- alpha-quartz SiO2 (space group P3_221), at 4.5 GPa: PET-OMAD-S (machine-learned potential) (remark: without LO-TO splitting) highest zone-center phonon frequency 1113 cm-1; vs observed: SiO2 (P3221) at ambient pressure: highest zone-centre phonon = 1157 cm⁻¹ (1.5 K, infrared reflectivity fit)
- trigonal BaP2O6 (space group P-31m): DFT (PBEsol) (remark: without LO-TO splitting) highest zone-center phonon frequency 892 cm-1